Simulation summary

monoclinic ZrHfI8 (P2, #3) was studied in r2SCAN meta-GGA, where its volume equals 44.2 Å³/atom.

Within WC, monoclinic InAuSe2 (C2, #5) is found to have a volume of 25.7 Å³/atom.

Within r2SCAN+rVV10, Ir4SnBi12 (Im-3) is found to have a volume of 27.1 Å³/atom.

A random substitutional alloy of P0.25Cu1.75O (Pn-3m, #224) was studied in r2SCAN meta-GGA (remark: The cell didn't keep the structure that is given, since its atoms moved up to 1.4 Å from their sites, so its values are those of a distorted form), where its volume equals 12.7 Å³/atom.

Within r2SCAN meta-GGA, Nb4AuIn (Cmmm) is found to have a volume of 18.4 Å³/atom.

trigonal AlPtLaO6 (P312, #149) (-2% equibiaxial strain in (10-10)) was studied in MACE-MPA-0 (machine-learned potential), where its volume equals 12.9 Å³/atom.

hexagonal InSrAs (P-6m2, #187) was studied in PET-OMAD-S (machine-learned potential), where its volume equals 27.7 Å³/atom.

Al3Se4 (P-43m) was studied in DFT (PBEsol), where its volume equals 23.9 Å³/atom.

triclinic Pd13Te2 (P-1, #2) was studied in r2SCAN meta-GGA, where its volume equals 15.8 Å³/atom.

Within r2SCAN+rVV10, triclinic InCsBr3 (P-1, #2) is found to have a volume of 41.0 Å³/atom.

Within DFT-LDA, hexagonal NbZr3C2N2 (P-6m2, #187) is found to have a volume of 11.7 Å³/atom.

tetragonal Ag5ZrSb (P4/mmm, #123) was studied in AM05, where its volume equals 19.9 Å³/atom.

monoclinic V4Cr2S9 (C2/c, #15) was studied in r2SCAN meta-GGA, where its volume equals 17.2 Å³/atom.

tetragonal BiLaO2Te (I4mm, #107) was studied in DFT-LDA, where its volume equals 20.1 Å³/atom.

Within r2SCAN meta-GGA, BaAu3 (R-3m) is found to have a volume of 26.3 Å³/atom.

Within r2SCAN meta-GGA, Ca3Pd4Al7 (C2/m) is found to have a volume of 18.6 Å³/atom.

tetragonal MoNaLiO4 (I-4, #82) was studied in BEEF-vdW, where its volume equals 16.6 Å³/atom.

Within r2SCAN+rVV10, BiSnF5 (P21/c) is found to have a volume of 14.9 Å³/atom.

Within DFT-LDA, tetragonal SnInPt2Ba2Ge4 (P4mm, #99) (superlattice, 1/1 stacking) is found to have a volume of 22.3 Å³/atom.

C9H19B10N (P-1) was studied in r2SCAN+rVV10, where its volume equals 8.6 Å³/atom.

Within r2SCAN meta-GGA, orthorhombic W2Ta (Cmcm, #63) is found to have a volume of 16.5 Å³/atom.

Within DFT (PBEsol), tetragonal ZnAu2Ti (P4/mmm, #123) is found to have a volume of 15.8 Å³/atom.

C6Cl2N2S4 (P21/c) was studied in r2SCAN+D3(BJ)-ATM, where its volume equals 16.8 Å³/atom. In experiments on it, the volume is 16.90 Å³/atom (293 K, diffraction).

Within PET-OMat-S (machine-learned potential), TiVO4 (I-4m2) (-1.5% biaxial strain in the (001) plane) is found to have a volume of 11.5 Å³/atom.